crystal, symmetry, case, method, remark, result, experiment
B2 LuMg, -, -, DFT (PBEsol), -, mean linear thermal expansion coefficient at 300 K 14.34 10⁻⁶/K; mean Grüneisen parameter at 300 K 1.245; heat capacity at constant pressure at 300 K 49.76 J/(mol K); entropy at 298.15 K 80.54 J/(mol K), -
B4Sb3P, P-43m, -, PET-OMAD-S (machine-learned potential), -, mean linear thermal expansion coefficient at 300 K 3.511 10⁻⁶/K; mean Grüneisen parameter at 300 K 0.638; heat capacity at constant pressure at 300 K 145.76 J/(mol K); entropy at 298.15 K 155.44 J/(mol K), -
BeZr2Te2, I4/mmm, -, "PET-MAD, harmonic (on a structure that the potential relaxed and DFT didn't)", -, ratio of the lowest phonon gap's upper edge to its lower (1 if there is no gap) by a learned potential 1; zero-point energy by a learned potential 29.7 meV per atom; vibrational entropy at 298 K by a learned potential 181.0 J/(mol K); harmonic heat capacity at 298 K by a learned potential 117.5 J/(mol K), -
LiRh2Ge, Fm-3m, -, "PBEsol, harmonic, at constant volume", -, harmonic heat capacity at 298 K by PBEsol 86.8 J/(mol K), -
K2Al2As2O7, P-3m1, -, "a learned potential, harmonic, on a structure that the potential relaxed and DFT didn't", -, ratio of the lowest phonon gap's upper edge to its lower (1 if there is no gap) by a learned potential 1.09; zero-point energy by a learned potential 71.4 meV per atom; vibrational entropy at 298 K by a learned potential 276 J/(mol K), -
NaInTe, Cmcm, -, "r2SCAN+rVV10, harmonic, at constant volume", -, harmonic heat capacity at 298 K by r2SCAN 72.9 J/(mol K), -
TlPbBiF6, P3, -, "a learned potential, harmonic, at constant volume, on a structure that the potential relaxed and DFT didn't", -, harmonic heat capacity at 298 K by a learned potential 207.9 J/(mol K), -
ordered Hf0.8Zr0.2H, I-4m2, element: H, "a learned potential, harmonic, at constant volume, on a structure that the potential relaxed and DFT didn't", -, harmonic heat capacity at 298 K by a learned potential 26.2 J/(mol K), -
PtPb, P63/mmc, -, PET-OMAD-S (machine-learned potential), -, entropy at 298.15 K 99.48 J/(mol K), -
baddeleyite TiO2, -, -, PET-OMAD-S (machine-learned potential), -, lowest optical phonon at the zone centre (negative if imaginary) 136.6 cm⁻¹; mean linear thermal expansion coefficient at 300 K 7.566 10⁻⁶/K; mean Grüneisen parameter at 300 K 1.417; heat capacity at constant pressure at 300 K 54.81 J/(mol K); entropy at 298.15 K 43.05 J/(mol K), "TiO2 (phase not stated): linear thermal expansion coefficient 7.1 10⁻⁶/K (293 K), Grüneisen parameter 1.72; TiO2 (rutile, P42/mnm): heat capacity 13.16 cal/(mol K) (298 K), standard entropy 50.3 J/(mol K) (298.15 K)"
SrMg2Sb2, P-3m1, -, DFT (PBEsol), -, entropy at 298.15 K 188.20 J/(mol K), -
CuAs2Cl, R3m, -, "a learned potential, harmonic, at constant volume, on a structure that the potential relaxed and DFT didn't", -, harmonic heat capacity at 298 K by a learned potential 93.6 J/(mol K), -
LaZn2Ga2, I4/mmm, temperature: 300, "PET-MAD, anharmonic (SCPH), at 300 K, on a structure that the potential relaxed and DFT didn't", -, volume at 300 K by SCPH in a learned potential 19.58 Å³ per atom; vibrational entropy at 300 K by SCPH in a learned potential 200.0 J/(mol K), -
Zr2Co, I4/mcm, -, "a learned potential, quasi-harmonic to first order, at constant pressure, on a structure that the potential relaxed and DFT didn't", -, heat capacity at constant pressure at 300 K by a learned potential 72.3 J/(mol K), -
Li2VO(P2O7), P21/c, -, "harmonic phonons (r2SCAN+U, with PBEsol+U's Born charges)", -, "vibrational entropy at 298 K by r2SCAN+U 202 J/(mol K); lowest phonon among the waves that double the cell (negative if imaginary) by r2SCAN+U 39 cm⁻¹; ratio of the lowest phonon gap's upper edge to its lower (1 if there is no gap) by r2SCAN+U 1.01; highest phonon at Γ without the LO shift by r2SCAN+U 1206 cm⁻¹; most imaginary phonon (negative, or 0 if there is none) by r2SCAN+U 0 cm⁻¹; lowest optical phonon at Γ (negative if imaginary) by r2SCAN+U 63 cm⁻¹", -
rock salt LiBr, Fm-3m, at 5 GPa, DFT (PBEsol), -, mean linear thermal expansion coefficient at 300 K 23.04 10⁻⁶/K; mean Grüneisen parameter at 300 K 1.580; heat capacity at constant pressure at 300 K 47.04 J/(mol K); entropy at 298.15 K 61.66 J/(mol K), "LiBr (Fm-3m) at ambient pressure: Grüneisen parameter 1.7 (298.15 K, thermodynamic), heat capacity 11.69 cal/(mol K) (298 K), standard entropy 74.27 J/(mol K) (298.15 K); LiBr (NaCl type, Fm-3m) at ambient pressure: linear thermal expansion coefficient 50 10⁻⁶/K"
pyrite FeS2, Pa-3, -, DFT (PBEsol), -, lowest optical phonon at the zone centre (negative if imaginary) 222.1 cm⁻¹; mean linear thermal expansion coefficient at 300 K 7.213 10⁻⁶/K; mean Grüneisen parameter at 300 K 1.498; heat capacity at constant pressure at 300 K 60.78 J/(mol K); entropy at 298.15 K 49.77 J/(mol K), "linear thermal expansion coefficient 9.25 10⁻⁶/K (283 to 338 K, precision X-ray powder diffraction), Grüneisen parameter 1.47 (pyrite), heat capacity 61.9 J/(mol K) (pyrite, 298 K), standard entropy 53 J/(mol K) (pyrite, 298 K)"
In4P3Bi, I-42m, -, PET-OMAD-S (machine-learned potential), -, lowest optical phonon at the zone centre (negative if imaginary) 45.00 cm⁻¹; mean linear thermal expansion coefficient at 300 K 4.408 10⁻⁶/K; mean Grüneisen parameter at 300 K 0.509; heat capacity at constant pressure at 300 K 186.00 J/(mol K); entropy at 298.15 K 297.60 J/(mol K), -
bcc V, -, -, DFT (LDA), -, mean linear thermal expansion coefficient at 300 K 7.734 10⁻⁶/K; mean Grüneisen parameter at 300 K 1.512; heat capacity at constant pressure at 300 K 24.50 J/(mol K); entropy at 298.15 K 29.94 J/(mol K), "linear thermal expansion coefficient 8 10⁻⁶/K (at STP), Grüneisen parameter 1.36 (298 K, heat capacity taken from Debye model, expansion and bulk modulus), heat capacity 25.4 J/(mol K) (bcc, 273 to 373 K), standard entropy 28.9 J/(mol K) (bcc, 298 K)"
fergusonite NdNbO4, -, -, "PET-OMat corrected by r2SCAN, by thermodynamic integration", -, heat of fusion by a potential corrected by DFT 123.0 kJ/mol; change of volume on melting by a potential corrected by DFT 9.6 %; melting point 2100 K, -
LuBiF6, P-6, -, "a learned potential, harmonic, at constant volume, on a structure that the potential relaxed and DFT didn't", -, harmonic heat capacity at 298 K by a learned potential 173.6 J/(mol K), -
CNSeI, Pnma, -, "a learned potential, harmonic, at constant volume, on a structure that the potential relaxed and DFT didn't", -, harmonic heat capacity at 298 K by a learned potential 82.8 J/(mol K), -
CdZnSe2, P3m1, -, DFT (PBEsol), -, entropy at 298.15 K 160.88 J/(mol K), -
GaAl2, R-3m, -, "a learned potential, harmonic, on a structure that the potential relaxed and DFT didn't", -, ratio of the lowest phonon gap's upper edge to its lower (1 if there is no gap) by a learned potential 1; zero-point energy by a learned potential 31.8 meV per atom; vibrational entropy at 298 K by a learned potential 100.2 J/(mol K), -
half-Heusler LiZnP, -, -, DFT (PBEsol), -, mean linear thermal expansion coefficient at 300 K 14.90 10⁻⁶/K; mean Grüneisen parameter at 300 K 1.336; heat capacity at constant pressure at 300 K 66.09 J/(mol K); entropy at 298.15 K 73.50 J/(mol K), -
RbRh2P2, I4/mmm, element: Rh, "r2SCAN, harmonic", -, ratio of the lowest phonon gap's upper edge to its lower (1 if there is no gap) by r2SCAN 1.33; zero-point energy by r2SCAN 38.8 meV per atom; vibrational entropy at 298 K by r2SCAN 153.5 J/(mol K); mean frequency of Rh's vibrations by r2SCAN 183 cm⁻¹; mean force constant of Rh by r2SCAN 250 N/m; root-mean-square displacement of Rh along one axis at 0 K by r2SCAN 0.0348 Å, -
LaPd2As2, P4/nmm, element: La, "PBEsol, harmonic", -, ratio of the lowest phonon gap's upper edge to its lower (1 if there is no gap) by PBEsol 1; zero-point energy by PBEsol 24.8 meV per atom; vibrational entropy at 298 K by PBEsol 196.0 J/(mol K); harmonic heat capacity at 298 K by PBEsol 119.5 J/(mol K); mean frequency of La's vibrations by PBEsol 96 cm⁻¹; root-mean-square displacement of La along one axis at 298 K by PBEsol 0.085 Å, -
Sn3STe2, P-3m1, -, PET-OMAD-S (machine-learned potential), -, lowest optical phonon at the zone centre (negative if imaginary) 27.07 cm⁻¹; mean linear thermal expansion coefficient at 300 K 24.89 10⁻⁶/K; thermal expansion coefficient across the c axis at 300 K 2.212 10⁻⁶/K; thermal expansion coefficient along the c axis at 300 K 70.25 10⁻⁶/K; mean Grüneisen parameter at 300 K 2.522; heat capacity at constant pressure at 300 K 155.34 J/(mol K), -
Th3IrGa2Al3, P-62m, -, "PBEsol, harmonic, at constant volume", -, harmonic heat capacity at 298 K by PBEsol 212.4 J/(mol K), -
Heusler MgNi2In, Fm-3m, -, DFT (PBEsol), -, lowest optical phonon at the zone centre (negative if imaginary) 138.9 cm⁻¹; mean linear thermal expansion coefficient at 300 K 14.61 10⁻⁶/K; mean Grüneisen parameter at 300 K 1.923; heat capacity at constant pressure at 300 K 97.32 J/(mol K); entropy at 298.15 K 132.08 J/(mol K), -
O3-NaScO2, -, -, DFT (PBEsol), -, lowest optical phonon at the zone centre (negative if imaginary) 167.9 cm⁻¹; mean linear thermal expansion coefficient at 300 K 13.29 10⁻⁶/K; thermal expansion coefficient across the c axis at 300 K 10.33 10⁻⁶/K; thermal expansion coefficient along the c axis at 300 K 19.19 10⁻⁶/K; mean Grüneisen parameter at 300 K 1.489; heat capacity at constant pressure at 300 K 81.96 J/(mol K), -
rock salt CsH, Fm-3m, -, DFT (PBEsol), doubtful, mean linear thermal expansion coefficient at 300 K 35.08 10⁻⁶/K; mean Grüneisen parameter at 300 K 0.996; heat capacity at constant pressure at 300 K 41.30 J/(mol K); entropy at 298.15 K 72.12 J/(mol K), heat capacity 40.6 J/(mol K) (298 K)